Computed values

compound, space group, case, method, remark, result, measured
silicon(110) contacted by molybdenum monoboride, -, -, r²SCAN with HSE06 band edges, this method failed its lab check, Ec − EF at the interface 0.48 eV; EF − Ev at the interface 0.64 eV, -
SrZnAsF, P4/nmm, -, r2SCAN, -, % change in a per 1% change in cell volume 0.27; percent c-axis strain at 1% volumetric strain 0.46, -
Zr4Mo3WSi4, C2/m, -, r2SCAN, -, mean atomic volume 17.2 Å^3/atom, -
chalcopyrite In0.5Ga0.5P, I-42d, -, r²SCAN+rVV10, -, calculated density 4.53 g/cm^3; E_hull (compound itself excluded from the hull) 10 meV atom⁻¹; atomisation energy per atom 3.62 eV atom⁻¹, -
TaW3Se8, Pmm2, under biaxial strain of +0.8% in the (010) plane, rev-vdW-DF2, -, "near-Fermi-level density of states (DOS, window half-width ≈ 0.4 eV) 0.312 states/eV per atom; energy relative to the unstrained structure 1.706 meV atom⁻¹; mean in-plane stress (negative in compression) 1.679 GPa", -
SrAu2In6, P4/mmm, -, r2SCAN, elastically unstable, elastic tensor component C11 64.7 GPa; elastic tensor component C12 50.6 GPa; elastic tensor component C13 41.3 GPa; elastic tensor component C33 75.3 GPa; elastic tensor component C44 -25.9 GPa; elastic tensor component C66 11.4 GPa, -
wurtzite ZnO, P63mc, Mg on Zn's site next to Sn on Zn's site, PBE0, -, pair binding energy (isolated defects minus complex) for Mg_Zn⁰ + Sn_Zn⁺² ⇌ (Mg_Zn–Sn_Zn)⁺² -0.01 eV; pair binding energy (isolated defects minus complex) for Mg_Zn⁰ + Sn_Zn⁺¹ ⇌ (Mg_Zn–Sn_Zn)⁺¹ -0.02 eV, -
V2MoRh, Cmcm, -, r2SCAN, -, Im ε_inter at ħω = 3 eV 27; Im ε_inter at ħω = 5 eV 12, -
"AlGaN2(100) (Pmc2_1) [wurtzite (11-20)]/gallium nitride (11-20) (P6_3mc) interface, fit 2", -, -, r²SCAN+rVV10, -, ideal work of separation 4.71 J/m^2; minimum interfacial distance 1.89 Å; interface dipole potential -0.332 eV, -
MgIn12Sn3, P4/mmm, -, r2SCAN, -, Im ε_inter at ħω = 0.5 eV 211; Im ε_inter at ħω = 0.75 eV 105; Im ε_inter at ħω = 1 eV 62; Im ε_inter at ħω = 1.25 eV 46; Im ε_inter at ħω = 1.5 eV 33; Im ε_inter at ħω = 2 eV 17, -
Ag2Te4O11, P-1, conduction electrons, r²SCAN + spin-orbit coupling, -, maximum power factor per unit relaxation time (PF/τ) at 300 K 7.8 ×10¹⁰ W/(m K² s); maximum power factor per unit relaxation time (PF/τ) at 600 K 13 ×10¹⁰ W/(m K² s); maximum power factor per unit relaxation time (PF/τ) at 900 K 14 ×10¹⁰ W/(m K² s), -
GeSiSe3, C2/m, calculated at 600 K, r²SCAN+rVV10, -, median free path ℓ of the phonons that carry heat 9.3 nm; median vg (heat carriers) 2.1 km/s; median phonon scattering time for heat-carrying modes 4.2 ps, -
ZnMnF6, P-31c, -, r²SCAN+U, -, vibrational free energy F_vib at T = 50 K 59 meV atom⁻¹; vibrational free energy F_vib at T = 100 K 57 meV atom⁻¹; vibrational free energy F_vib at T = 200 K 47 meV atom⁻¹; vibrational free energy F_vib at T = 298 K 29 meV atom⁻¹; vibrational free energy F_vib at T = 600 K -64 meV atom⁻¹; vibrational free energy F_vib at T = 1000 K -243 meV atom⁻¹, -
CsNa3Sr4Cl12, Im-3, -, r²SCAN+rVV10, -, max. NQR freq. (Cl) 2.21 MHz, -
amorphous Zn0.9Si0.1O1.1 on 4H-SiC, -, -, r²SCAN with hybrid band edges, a learned potential made the glass, valence band offset ΔEv (positive if lower in Zn0.9Si0.1O1.1) 2.002 eV, -
demicheleite-(Br) (BiSBr), Pnma, on the r2SCAN+rVV10 structure, QSGW, -, calculated band gap 3.25 eV, band gap 1.95 eV (experimental value quoted from Springer Materials)
BeZn2SeTe2, Imm2, -, r2SCAN, -, formation energy -0.61 eV atom⁻¹, -
Pd3P2Se6S2, P-3m1, -, r²SCAN+rVV10, -, ratio of bulk modulus to shear modulus 1.83; speed of sound (longitudinal) 2.60 km/s; shear wave velocity 1.46 km/s; mean sound speed 1.63 km/s; TD 166 K; theoretical minimum κL 0.36 W/m-K, -
Ta, P-42_1m, calculated at 600 K, r2SCAN, -, phonon frequency below which 50% of the heat is carried 55 cm⁻¹; phonon frequency below which 90% of the heat is carried 135 cm⁻¹, -
CuAgHgSiS4, I-4, -, r2SCAN, -, hole effective mass (harmonic mean over directions) 0.438 m_0; Hill shear modulus 22.22 GPa; Hill-averaged Young's modulus 60.43 GPa; mixing energy relative to Ag2HgSiS4 and Cu2HgSiS4 in the I-42m structure 1.634 meV atom⁻¹; νH 0.360; polycrystalline longitudinal sound velocity 4.373 km/s, -
Sc2In4O9, P-3c1, "In_Sc, growth conditions giving the lowest defect formation energy", r²SCAN with HSE06 band edges, -, formation energy for EF in the middle of the band gap -0.07 eV, -
GaMo4Te4Se4, F-43m, "neutral V_Ga, Ga-rich", r2SCAN, -, formation energy E_f 1.57 eV, -
Ag2Co2NpS6, C2/m, -, r2SCAN, -, Co magnetic moment 0.11 Bohr magnetons; Np magnetic moment 2.86 Bohr magnetons, -
NiFeSe2, P-4m2, -, r²SCAN+rVV10, -, net spin moment 0.00 μB per atom, -